Computed values

Mn3Sn (P63/mmc), at 6 GPa by DFT-PBEsol => density of states within about 0.2 eV of the Fermi level 1.156 states/eV per atom, spin polarisation near the Fermi level 34.36 %, largest spin moment on one atom 1.596 μB, magnetocrystalline anisotropy (positive for an easy axis) -0.101 meV/atom, magnetocrystalline anisotropy per volume (positive for an easy axis) -1.264 MJ/m³, orbital moment of the most magnetic element 0.018 μB; vs observed: Mn3Sn (P63/mmc) at ambient pressure: ordered moment 3 μB (for Mn, by neutron diffraction)
HfPdNiAl (No. 164) by HISS => density of states within about 0.2 eV of the Fermi level 0.411 states/eV per atom
BaRh3Sn2 (No. 191) by r²SCAN-L => density of states within about 0.2 eV of the Fermi level 0.364 states/eV per atom
TiNb4 (I4/m), at 3 GPa by DFT-PBEsol => density of states within about 0.2 eV of the Fermi level 1.549 states/eV per atom
ZrCuInAl (No. 47) by DFT-r2SCAN => density of states within about 0.2 eV of the Fermi level 0.332 states/eV per atom, mean Fermi velocity 6.175 10⁵ m/s, Drude plasma energy (mean over directions) 4.716 eV, resistivity times mean free path, ρλ (mean over directions) 16.23 10⁻¹⁶ Ω m²
Hg3Sn2Se2Te3 (No. 160) by MS0 => density of states within about 0.2 eV of the Fermi level 0.328 states/eV per atom
Hf2TaVC4 (No. 65), same cell size and shape as Hf2TaNbC4 by DFT-PBEsol => density of states within about 0.2 eV of the Fermi level 0.424 states/eV per atom
germanium antimonide (No. 225), same cell size and shape as AuSb by DFT (LDA) => density of states within about 0.2 eV of the Fermi level 0.452 states/eV per atom, Drude plasma energy (mean over directions) 11.43 eV, resistivity times mean free path, ρλ (mean over directions) 5.994 10⁻¹⁶ Ω m²
PtPd3 (P-6m2), on the lattice of PtAu3 by DFT-PBEsol => density of states within about 0.2 eV of the Fermi level 2.477 states/eV per atom, mean Fermi velocity 2.234 10⁵ m/s, Drude plasma energy (mean over directions) 5.548 eV, Drude plasma energy (in the basal plane) 5.986 eV, Drude plasma energy (along c) 4.548 eV, resistivity times mean free path, ρλ (mean over directions) 4.961 10⁻¹⁶ Ω m²
NiWP2 (10-10) (No. 194), t_film = 8.6 Å by DFT-HSE06 => density of states within about 0.2 eV of the Fermi level 0.409 states/eV per atom
CaCo2Ga2 (No. 139) by LAK => density of states within about 0.2 eV of the Fermi level 0.414 states/eV per atom
Ta5W4 (No. 139) by DFT-r2SCAN => density of states within about 0.2 eV of the Fermi level 0.794 states/eV per atom
Ge2Ga2S5 (No. 164), under biaxial strain of -3.6% in the (0001) plane by N12-SX => density of states within about 0.2 eV of the Fermi level 0.095 states/eV per atom
Fe5AlSi4 (101) (No. 123), t_film = 5.4 Å by DFT-PBEsol => density of states within about 0.2 eV of the Fermi level 0.736 states/eV per atom, spin polarisation near the Fermi level -29.40 %, largest spin moment on one atom 2.218 μB
Sc4P3S (No. 65) by DFT-PBEsol => density of states within about 0.2 eV of the Fermi level 0.212 states/eV per atom
magnesium germanide (10-10) (No. 189), t_film = 6.2 Å by r²SCAN+SOC (remark: doubtful) => density of states within about 0.2 eV of the Fermi level 0.543 states/eV per atom
Ag8Cd (No. 139) by r²SCAN+rVV10 => density of states within about 0.2 eV of the Fermi level 0.280 states/eV per atom
Sc4HfCu (No. 123) by DFT-r2SCAN => density of states within about 0.2 eV of the Fermi level 1.110 states/eV per atom, Drude plasma energy (mean over directions) 2.657 eV, Drude plasma energy (in the basal plane) 3.033 eV, Drude plasma energy (along c) 1.669 eV, resistivity times mean free path, ρλ (mean over directions) 17.30 10⁻¹⁶ Ω m², resistivity times mean free path, ρλ (in the basal plane) 14.56 10⁻¹⁶ Ω m²
MgRh2 (10-10) (No. 194), t_film = 13.2 Å by DFT-r2SCAN => density of states within about 0.2 eV of the Fermi level 0.770 states/eV per atom
ZnCdSb8 (P-1) by DFT-PBEsol (remark: doubtful) => density of states within about 0.2 eV of the Fermi level 0.277 states/eV per atom
Ir8Al (001) (No. 139), t_film = 7.7 Å by DFT-r2SCAN => density of states within about 0.2 eV of the Fermi level 1.166 states/eV per atom
NaSn2As2 (No. 166), uniaxial [1-100] strain of -0.75% by DFT-PBEsol => density of states within about 0.2 eV of the Fermi level 0.327 states/eV per atom, energy relative to the unstrained cell 0.298 meV/atom, uniaxial stress, positive in tension -0.492 GPa
CaRu4Sn6 (I-42m), (001) surface, 9.8 Å film by rMS-RPBEl => density of states within about 0.2 eV of the Fermi level 0.735 states/eV per atom
YNiIn2 (No. 63) by DFT-r2SCAN => density of states within about 0.2 eV of the Fermi level 0.438 states/eV per atom